Simulation summary

La4ZnAl3 (space group R-3m) was studied in DFT-r2SCAN, where its distance to the convex hull equals 65 meV atom⁻¹, its cohesive energy (E_coh) equals 3.86 eV atom⁻¹, its DOS at E_F equals 0.65 per eV per atom, its bare Sommerfeld coefficient equals 12.32 mJ/(mol K²) and its density equals 5.29 g/cm3.
Within DFT-r2SCAN, tetragonal Rb₂CaH₄ (space group I4/mmm) is found to have a vib. entropy (50 K) of 30.1 J/(mol K), a vib. entropy (100 K) of 69.3 J/(mol K), a vib. entropy (200 K) of 126.0 J/(mol K), a vib. entropy (298 K) of 170.1 J/(mol K), a vib. entropy (600 K) of 266.7 J/(mol K) and a vib. entropy (1000 K) of 348.6 J/(mol K).
Within DFT-r2SCAN, tetragonal La₄CuAl₃ (space group P4/mmm) is found to have a distance to the convex hull of 88 meV atom⁻¹, a cohesive energy (E_coh) of 4.10 eV atom⁻¹, a DOS at E_F of 0.61 per eV per atom, a bare Sommerfeld coefficient of 11.44 mJ/(mol K²) and a density of 5.42 g/cm3.
monoclinic MnBSn (space group P2₁/m) was studied in PBEsol+DMFT, where its γ equals 11.787 mJ/(mol K²).
Within DFT-r2SCAN, tetragonal Zr₂Rh₂In (space group P4/mbm) is found to have a distance to the convex hull of 7 meV atom⁻¹, a cohesive energy (E_coh) of 5.72 eV atom⁻¹, a DOS at E_F of 0.59 per eV per atom, a bare Sommerfeld coefficient of 6.95 mJ/(mol K²) and a density of 8.95 g/cm3.
monoclinic PdSb₄ (space group P2₁/c) was studied in r2SCAN+rVV10, where its distance to the convex hull equals 79 meV atom⁻¹, its cohesive energy (E_coh) equals 3.26 eV atom⁻¹, its DOS at E_F equals 0.35 per eV per atom, its bare Sommerfeld coefficient equals 4.20 mJ/(mol K²), its density equals 7.49 g/cm3 and its energy of formation including the spin-orbit interaction equals -0.130 eV atom⁻¹.
Within r2SCAN+rVV10, rhombohedral BaPbI (space group R3̄m) is found to have a distance to the convex hull of 75 meV atom⁻¹, a cohesive energy (E_coh) of 3.56 eV atom⁻¹, a DOS at E_F of 0.07 per eV per atom, a bare Sommerfeld coefficient of 0.45 mJ/(mol K²), a density of 6.01 g/cm3 and an energy of formation including the spin-orbit interaction of -1.309 eV atom⁻¹.
MgAlB4 (space group Pbam) was studied in DFT-r2SCAN, where its distance to the convex hull equals 44 meV atom⁻¹, its cohesive energy (E_coh) equals 5.15 eV atom⁻¹, its DOS at E_F equals 0.08 per eV per atom, its bare Sommerfeld coefficient equals 1.14 mJ/(mol K²) and its density equals 2.81 g/cm3.
Within DFT-r2SCAN, BaTiO3 (space group P21/m) is found to have a vib. entropy (50 K) of 14.5 J/(mol K), a vib. entropy (100 K) of 40.0 J/(mol K), a vib. entropy (200 K) of 84.5 J/(mol K), a vib. entropy (298 K) of 119.5 J/(mol K), a vib. entropy (600 K) of 195.0 J/(mol K) and a vib. entropy (1000 K) of 256.0 J/(mol K). As measured, BaTiO3 (P4mm) has a standard entropy of 107.9 J/(mol K) (298 K).
Within DFT-r2SCAN, Au5Sn with Bi on 1 of 4 Sn sites is found to have a volumetric change from elements to compound of -4.80 %, a Δ_fH of -0.0009 eV/atom and a reaction energy for formation from competing phases of 0.0473 eV/atom.
Within PBEsol+DMFT at 600 K with a fixed double counting, monoclinic Hf₃TiN (space group C2/m) is found to have a magnetic-ion contribution to the states at the poorer edge of the DMFT gap (0 if there is no gap or a wide band sets it) of 0.00 % and an electronic heat capacity coefficient by DMFT of 14.5 mJ/(mol K²).
monoclinic NbFeSi (space group P2₁/m) was studied in DFT-r2SCAN, where its distance to the convex hull equals 13 meV atom⁻¹, its cohesive energy (E_coh) equals 5.81 eV atom⁻¹, its DOS at E_F equals 0.54 per eV per atom, its bare Sommerfeld coefficient equals 3.78 mJ/(mol K²) and its density equals 7.08 g/cm3.
Within r2SCAN+rVV10, tetragonal SrGaAlTe₄ (space group P4/nbm) is found to have a vib. entropy (50 K) of 53.2 J/(mol K), a vib. entropy (100 K) of 126.7 J/(mol K), a vib. entropy (200 K) of 227.5 J/(mol K), a vib. entropy (298 K) of 292.6 J/(mol K), a vib. entropy (600 K) of 411.6 J/(mol K) and a vib. entropy (1000 K) of 500.5 J/(mol K).
hexagonal Li₃Sr₂C₆O₆N₆F (space group P6₃/m) was studied in DFT-r2SCAN, where its vib. entropy (50 K) equals 22 J/(mol K), its vib. entropy (100 K) equals 86 J/(mol K), its vib. entropy (200 K) equals 228 J/(mol K), its vib. entropy (298 K) equals 350 J/(mol K), its vib. entropy (600 K) equals 638 J/(mol K) and its vib. entropy (1000 K) equals 902 J/(mol K).
Within DFT-r2SCAN, Eu5Ge3 (space group I4/mcm) is found to have a distance to the convex hull of 0.0 meV atom⁻¹, a cohesive energy (E_coh) of 3.56 eV atom⁻¹, a DOS at E_F of 0.96 per eV per atom, a bare Sommerfeld coefficient of 18.08 mJ/(mol K²) and a density of 7.02 g/cm3.
triclinic AgCr(PO₄)₂ (space group P1̄) was studied in r2SCAN+U, where its vib. entropy (50 K) equals 14 J/(mol K), its vib. entropy (100 K) equals 49 J/(mol K), its vib. entropy (200 K) equals 127 J/(mol K), its vib. entropy (298 K) equals 198 J/(mol K), its vib. entropy (600 K) equals 360 J/(mol K) and its vib. entropy (1000 K) equals 500 J/(mol K).
monoclinic NiMnIn₂O₆ (space group P2₁/c) was studied in r2SCAN+U, where its vib. entropy (50 K) equals 11 J/(mol K), its vib. entropy (100 K) equals 44 J/(mol K), its vib. entropy (200 K) equals 120 J/(mol K), its vib. entropy (298 K) equals 189 J/(mol K), its vib. entropy (600 K) equals 339 J/(mol K) and its vib. entropy (1000 K) equals 461 J/(mol K).
orthorhombic BaTe₃ (space group Cmcm) was studied in DFT-PBEsol, where its lowest Γ-point phonon frequency excluding acoustic modes (imaginary reported as negative) equals 25.93 cm^-1, its mean linear expansion coefficient α at 300 K equals 21.02 ppm/K, its Grüneisen γ(300 K) equals 1.030, its isobaric heat capacity at 300 K equals 100.04 J/(mol K) and its absolute entropy at 298.15 K equals 214.00 J/(mol K).
Within DFT-r2SCAN, TaCuZnGa (space group Pmmm) is found to have a distance to the convex hull of 84 meV atom⁻¹, a cohesive energy (E_coh) of 4.19 eV atom⁻¹, a DOS at E_F of 0.31 per eV per atom, a bare Sommerfeld coefficient of 2.92 mJ/(mol K²), a density of 10.95 g/cm3 and an energy of formation including the spin-orbit interaction of -0.143 eV atom⁻¹.
monoclinic Ba₂LaIrO₆ (space group C2/m) was studied in DFT-r2SCAN, where its distance to the convex hull equals 0.0 meV atom⁻¹, its cohesive energy (E_coh) equals 5.75 eV atom⁻¹, its DOS at E_F equals 0.34 per eV per atom, its bare Sommerfeld coefficient equals 8.1 mJ/(mol K²), its density equals 7.40 g/cm3 and its energy of formation including the spin-orbit interaction equals -2.551 eV atom⁻¹.
Within PBEsol+DMFT, trigonal Fe₆CN₂ (space group P3̄1m) (at 15 GPa) is found to have a γ of 64.827 mJ/(mol K²).
Within DFT-r2SCAN, Sr2Pd5Zn5 (space group Pmmm) is found to have a distance to the convex hull of 27 meV atom⁻¹, a cohesive energy (E_coh) of 3.21 eV atom⁻¹, a DOS at E_F of 0.31 per eV per atom, a bare Sommerfeld coefficient of 8.8 mJ/(mol K²) and a density of 7.83 g/cm3.
Within DFT-r2SCAN, orthorhombic Sr₂IrCuAl₄ (space group Amm2) is found to have a distance to the convex hull of 4 meV atom⁻¹, a cohesive energy (E_coh) of 4.15 eV atom⁻¹, a DOS at E_F of 0.45 per eV per atom, a bare Sommerfeld coefficient of 8.48 mJ/(mol K²), a density of 5.13 g/cm3 and an energy of formation including the spin-orbit interaction of -0.520 eV atom⁻¹.
Within PET-OMAD-S (machine-learned potential), tetragonal VGe₂ (space group I4/mmm) is found to have an absolute entropy at 298.15 K of 87.78 J/(mol K).
Within PBEsol+DMFT, CoS (space group F-43m) is found to have a γ of 8.666 mJ/(mol K²).
Within DFT-r2SCAN, tetragonal Ba₂CaZn (space group P4/mmm) is found to have a distance to the convex hull of 34 meV atom⁻¹, a cohesive energy (E_coh) of 2.00 eV atom⁻¹, a DOS at E_F of 1.08 per eV per atom, a bare Sommerfeld coefficient of 10.16 mJ/(mol K²) and a density of 3.61 g/cm3.
tetragonal CaCuNiP₂ (space group I4̄m2) was studied in PBEsol+DMFT, where its γ equals 3.500 mJ/(mol K²).
YFe (space group P63/mmc) was studied in r2SCAN+rVV10, where its distance to the convex hull equals 161 meV atom⁻¹, its cohesive energy (E_coh) equals 4.48 eV atom⁻¹, its DOS at E_F equals 0.79 per eV per atom, its bare Sommerfeld coefficient equals 3.72 mJ/(mol K²) and its density equals 5.24 g/cm3.
Within DFT-r2SCAN, tetragonal La₂Ir₃CuSb₄ (space group P4̄m2) is found to have a distance to the convex hull of 39 meV atom⁻¹, a cohesive energy (E_coh) of 5.07 eV atom⁻¹, a DOS at E_F of 0.42 per eV per atom, a bare Sommerfeld coefficient of 10.0 mJ/(mol K²), a density of 10.62 g/cm3 and an energy of formation including the spin-orbit interaction of -0.721 eV atom⁻¹.
Y2RhCu (space group P21/m) was studied in DFT-r2SCAN, where its distance to the convex hull equals 0.0 meV atom⁻¹, its cohesive energy (E_coh) equals 4.98 eV atom⁻¹, its DOS at E_F equals 0.77 per eV per atom, its bare Sommerfeld coefficient equals 7.28 mJ/(mol K²) and its density equals 6.68 g/cm3.
Within DFT-r2SCAN, Rh2Zn4GeSi (space group P-6m2) is found to have a distance to the convex hull of 40 meV atom⁻¹, a cohesive energy (E_coh) of 3.54 eV atom⁻¹, a DOS at E_F of 0.17 per eV per atom, a bare Sommerfeld coefficient of 3.28 mJ/(mol K²) and a density of 7.97 g/cm3.
tetragonal Ta₂Se (space group P4/nmm) was studied in PBEsol with the coupling to phonons, where its Sommerfeld coefficient equals 10.21 mJ/(mol K²). Measurements on it find a Sommerfeld coefficient of 12.39 mJ/(mol K²) (from the low-temperature heat capacity, on a polycrystal).